Net moment, by material and method

Laves phase U2Fe3Ge
- calculated, r²SCAN: 0.332 μB/atom
- measured: 0.15 μB/atom (roughly, at 10 K, by magnetisation measurements, on a single crystal)

Fe5SiB2 (I4/mcm)
- calculated, GGA-PBEsol: 1.013 μB/atom
- calculated, r²SCAN: 1.41 μB/atom
- calculated, GGA-PBE: 1.086 μB/atom
- calculated, LAK: 1.484 μB/atom
- calculated, LDA: 1.032 μB/atom
- measured: 1.133 μB (saturation moment per atom, tetragonal Cr5B3 type, ceramic, 5 K, SQUID magnetometry)
- measured: 1.169 μB (saturation moment per atom, tetragonal Cr5B3-type, powder, 10 K, M(H) magnetisation)

tetragonal Rh2CoSb
- calculated, SCAN+rVV10: 0.558 μB/atom
- calculated, GGA-PBEsol: 0.504 μB/atom
- calculated, r²SCAN: 0.552 μB/atom
- calculated, r²SCAN+rVV10: 0.55 μB/atom
- calculated, HSE: 0.634 μB/atom
- measured: 0.65 μB (saturation moment per atom, tetragonal D0_22 Heusler, single crystal, 2 K, magnetometry)

Heusler Pd2MnSb (Fm-3m)
- calculated, GGA-PBEsol: 1.064 μB/atom
- calculated, GGA-PBE: 1.081 μB/atom
- calculated, LDA: 1.056 μB/atom
- calculated, WC: 1.079 μB/atom
- calculated, r²SCAN: 1.115 μB/atom
- measured: 1.1 μB (saturation moment per atom, L2_1 Heusler)

UIr (P21/c)
- calculated, LDA: 0.422 μB/atom
- calculated, optPBE-vdW: 0.665 μB/atom
- calculated, GGA-PBEsol: 0.621 μB/atom
- measured: 0.25 μB (saturation moment per atom, 2 K, magnetisation along the easy axis)

CeVSb3 (Pbcm)
- calculated, r²SCAN+rVV10: 0.09 μB/atom
- measured: 0.36 μB (saturation moment per atom)

Gd2NiMnO6 double perovskite
- calculated, GGA-PBE: 0.9 μB/atom
- calculated, PBE+U: 1.9 μB/atom
- measured: 1.89 μB (saturation moment per atom, monoclinic double perovskite P21/n, ceramic, 2 K, SQUID-VSM isothermal magnetisation)

DyFeSi (P4/nmm)
- calculated, HSE: 1.852 μB/atom
- calculated, HSEsol: 1.842 μB/atom
- calculated, GGA-PBEsol: 1.704 μB/atom
- measured: 1.73 μB (saturation moment per atom, PbFCl type)

UCu2Si2 (I4/mmm)
- calculated, HSE: 0.545 μB/atom
- calculated, LDA: 0.443 μB/atom
- calculated, GGA-PBEsol: 0.464 μB/atom
- calculated, GGA-PBE: 0 μB/atom
- calculated, r²SCAN: 0 μB/atom
- measured: 0.35 μB/atom (at 2 K, by magnetisation measurements, on a single crystal)
- measured: 0.31 μB (saturation moment per atom, single crystal, 4.2 K, magnetisation)

ErNiAl (P-62m)
- calculated, HSE: 1.048 μB/atom
- calculated, BEEF-vdW: 0.853 μB/atom
- calculated, HSE03: 1.045 μB/atom
- calculated, GGA-PBEsol: 0.853 μB/atom
- calculated, TASK: 0.984 μB/atom
- measured: 2.47 μB (saturation moment per atom, Fe2P type, extrapolated from fields up to 20 kOe)

beta-FeB (Pnma)
- calculated, LDA: 0.551 μB/atom
- calculated, PBE0: 1.44 μB/atom
- calculated, HSE: 1.445 μB/atom
- calculated, r²SCAN: 0.92 μB/atom
- calculated, rVV10: 0.575 μB/atom
- measured: 0.56 μB (saturation moment per atom, extrapolated to 0 K)
- measured: 0.55 μB (saturation moment per atom, beta-FeB type, 4 K, magnetometry)

Mn3Ga (I4/mmm)
- calculated, r²SCAN: 0.865 μB/atom
- measured: 0.1 μB (saturation moment per atom, D0_22)
- measured: 0.26 μB (saturation moment per atom, D022)
- measured: 0.25 μB (saturation moment per atom, tetragonal D0_22, approximate value)

Rh2NiSn (Fm-3m)
- calculated, LDA: 0.212 μB/atom
- calculated, r²SCAN: 0.309 μB/atom
- calculated, GGA-PBEsol: 0.245 μB/atom
- calculated, GGA-PBE: 0.255 μB/atom
- calculated, HSE: 0.353 μB/atom
- measured: 0.15 μB (saturation moment per atom, L2_1 Heusler, 4.2 K, in 66 kOe field)

EuAg4Sb2 (R-3m)
- calculated, r²SCAN: 0.991 μB/atom
- calculated, HSE: 1.004 μB/atom
- calculated, LDA+U+SOC: 0.995 μB/atom
- calculated, GGA-PBEsol: 0.979 μB/atom
- measured: 0.9857 μB (saturation moment per atom, trigonal CaCu4P2-type, single crystal, in a saturating field, 2 K, VSM magnetisation)

EuCo2As2 (I4/mmm)
- calculated, r²SCAN: 1.76 μB/atom
- calculated, GGA-PBEsol: 1.637 μB/atom
- calculated, PW91: 1.673 μB/atom
- calculated, GGA-PBE: 1.668 μB/atom
- measured: 1.408 μB (saturation moment per atom, body-centered tetragonal ThCr2Si2 type, 2 K, high-field magnetization)
- measured: 1.406 μB (saturation moment per atom, ThCr2Si2-type tetragonal, 2 K, high-field magnetisation)

ErNi2B2C (I4/mmm)
- calculated, GGA-PBEsol: 0.418 μB/atom
- measured: 0.055 μB (saturation moment per atom, weak ferromagnetic component, superconducting state)